Fd-3m MgSc2S4(110) on Pn-3m Cu2O(110) by r²SCAN+rVV10 -> work of separation (WoS) 1.29 J m-2, shortest interfacial contact distance 1.99 Å, interface dipole Δ -0.11 eV
SnSSe in P2/m, no. 10 by HSEsol -> calculated band-gap energy 1.56 eV [experiment: SnSSe (alloy, P-3m1): band gap 1.59 eV (nanostructure, diffuse reflectance)]
C5H18CeClO10 in P-1, no. 2 by r²SCAN+rVV10 -> magnetisation μ0M 0.037 T
Ca3In2Sn3 in Cmcm by r2SCAN -> unscreened Drude plasma energy 2.45 eV, minimum unscreened plasma energy over polarizations 2.19 eV, lowest-energy plasmon 11.98 eV, solar absorptance of an opaque sample 43 %, daylight transmittance of a 10 nm film 17 %, width of the hyperbolic frequency range 0.00 eV
Zn2SnO4 in P4122, no. 91, Zn-on-Sn antisite by r²SCAN with HSE06 band edges (remark: further charges may be stable) -> FWHM at 300 K of the luminescence from hole capture by a centre of charge -2 0.42 eV
ScIn2GaN4 in Cm, Mg substituting for Sc, 1 in 4 by SevenNet-l3i5+D3(BJ) (machine-learned potential) -> ΔE_sub 2.12 eV
Tl2PbNpS4 in P2/m by r²SCAN+rVV10 -> magnetic moment 0.00 Bohr magnetons per atom
PbSe2 in I4/mcm, no. 140, -0.75% [100] uniaxial strain by GFN1-xTB (tight binding) -> frequency of the lowest Γ-point optical mode (negative values denote imaginary frequencies) 31.87 cm^-1
SrZnOTe in P63mc, no. 186 by TASK -> excess of the minimum direct energy gap over Eg (DFT, TASK functional) 0.04 eV
BaSi2 in P4332, at 4.5 GPa by rSCAN (remark: doubtful: the gap is so narrow that the bands may be crossed or inverted) -> calculated band-gap energy 0.06 eV [experiment: BaSi2 (orthorhombic BaSi2 type, Pnma) at ambient pressure: band gap 1.3 eV (300 K, indirect)]
BiMn2O2(PO4) in Pnma, no. 62, absolute temperature 300 K by r²SCAN+U -> κ-weighted median phonon speed 2.0 km/s
Au2SnTe3 in Imm2 by r²SCAN+rVV10 -> color coordinate L* 65, CIELAB a* (+ red, − green) 0.00, CIELAB yellow-blue coordinate b* -3, CIELAB chroma C* 3
Rb4PtSi2O7 in P-1, no. 2 by r2SCAN -> volume 19.0 Å^3/atom
Hf3ZrO8 in P1, no. 1, F substitutional on O, position 1a, x/a = 0.34, y/b = 0.64, z/c = 0.6 by r²SCAN with HSE06 band edges -> donor level (1+/0) above Ev 5.08 eV, donor level (1+/0) below Ec 0.71 eV
CuCrHfS4 in Cm, at 600 K by r2SCAN -> 50% quantile of the κL-weighted phonon frequency distribution for a 100 nm grain size 43 cm^-1, 90% quantile of the κL-weighted phonon frequency distribution for a 100 nm grain size 140 cm^-1
GaAl4N5 in I-4, +3% uniaxial strain along [110], other dimensions held by DD-r²SCANH -> calculated direct band gap 5.354 eV
Rb2NbO3F in I4mm, no. 107 by r2SCAN -> ab-plane hole mass 1.1 mₑ
K2Ru3O8 in C2/m by r2SCAN -> mh* along b 2.2 mₑ, hole effective mass along the c axis 15 mₑ
zircon-type TbPO4 by PBE+D3 -> K0 145 GPa
C16H14IN3O2 in P1, no. 1 by r²SCAN+rVV10 -> mean Bader atomic volume of carbon 10.1 Å^3, mean Bader atomic volume of hydrogen 6.4 Å^3, mean Bader atomic volume of oxygen 13.2 Å^3, mean Bader atomic volume of nitrogen 13.1 Å^3, mean Bader atomic volume of iodine 45.3 Å^3
TaIr2Zn in I4/mmm by r2SCAN -> volume 14.8 Å^3/atom
InGa6Sb7 in R3 by HSEsol -> calculated band-gap energy 0.55 eV
Mg2NbN3 in Ama2, no. 40 by r2SCAN -> density 3.16 g/cm^3, energy relative to the most stable decomposition products 175 meV/atom, E_coh per atom 5.10 eV per atom
MgZn6Ga12 in R-3, no. 148 by r2SCAN -> abs(CQ) for Zn 6.25 MHz, highest Zn NQR frequency 1.66 MHz
Sr5BiP2 in I4/mcm, no. 140 by r²SCAN+rVV10 -> rate of change of the band gap with pressure 60.0 meV/GPa, calculated bandgap volume deformation potential αV -2.18 eV, calculated direct band gap deformation potential ∂Eg,dir/∂ln V 0.19 eV, logarithmic volume derivative of the magnetic moment -0.01, bulk modulus B 36.4 GPa
LaCoRhSn2 in P4/nmm by r2SCAN (remark: metallic, and in good metals electrons carry most of the heat) -> Pugh ratio (K/G) 2.30, longitudinal sound velocity 4.24 km/s, transverse sound velocity 2.22 km/s, average sound velocity 2.49 km/s, Debye temp. 268 K, κph,min 0.63 W/m-K
K2MgSnPo4 in I-42m, no. 121 by r²SCAN shifted to the HSE06 gap with spin–orbit coupling -> calculated onset–gap separation (E_onset − E_gap) 0.67 eV, optical absorption edge at 10 μm⁻¹ (direct transitions only) 1.64 eV, absorption coefficient at 589 nm from direct transitions 21 per μm, ideal solar cell efficiency for a 0.5 μm thick absorber with direct absorption only 11.8 %
double perovskite Ba2MgWO6 in Fm-3m, no. 225 by PBE0 -> ion-clamped dielectric constant 4.02
melt-quenched amorphous Si53N26H13O8 (mass density 2.185 g cm⁻³) by r²SCAN+rVV10 (remark: a learned potential made the glass) -> phonon heat capacity Cv(100 K) in the harmonic approximation 0.251 kJ/(kg K), phonon heat capacity Cv(150 K) in the harmonic approximation 0.418 kJ/(kg K), phonon heat capacity Cv(200 K) in the harmonic approximation 0.559 kJ/(kg K), phonon heat capacity Cv(250 K) in the harmonic approximation 0.675 kJ/(kg K), phonon heat capacity Cv(300 K) in the harmonic approximation 0.768 kJ/(kg K), phonon heat capacity Cv(400 K) in the harmonic approximation 0.901 kJ/(kg K)
W2RuCu in Cmmm, no. 65, keeping the W2RuPt lattice by PBEsol -> EPC constant λ 0.511, electron mean free path at 300 K 6.205 nm
LiSe in Cmce, no. 64 by r2SCAN -> electron band mass 0.57 mₑ
KCuAuBr6 in P1, no. 1 by r²SCAN+rVV10 -> energy above the convex hull 72 meV/atom, E_coh per atom 2.60 eV per atom, density 4.59 g/cm^3, energy of formation including the spin-orbit interaction -0.625 eV per atom